Calculated properties

We ran r²SCAN+rVV10 on I4/mmm CaO2(001) deposited on R-3m MgAl2Se4(0001) and found that its work of interfacial separation is 0.327 J/m^2, its shortest nearest-neighbor distance across the interface is 3.19 Å and its interfacial dipole is -0.0553 eV. We ran DFT (r2SCAN) on Hf2ZrInC [P4/mmm] and found that its principal component of the electric field gradient at the hafnium site is -58.0 ×10²¹ V/m², its (Vxx − Vyy)/Vzz at the Hf site is 0.04, its Hf quadrupolar coupling magnitude is 4727 MHz, its highest Hf NQR frequency is 1013 MHz, its principal component of the electric field gradient at the zirconium site is -22.2 ×10²¹ V/m² and its (Vxx − Vyy)/Vzz at the Zr site is 0.00. When Fe3(SO4)2(OH)5·2H2O [P1] is calculated with hybrid DFT (HSE06), the calculated lowest direct bandgap is 3.75 eV. We ran hybrid DFT (HSE06) on CuBS2 [I-42d] and found that its calculated lowest direct bandgap is 2.76 eV and its calculated band gap with SOC is 2.76 eV. In experiments on it, the band gap is 3.61 eV (powder, UV-Vis diffuse reflectance).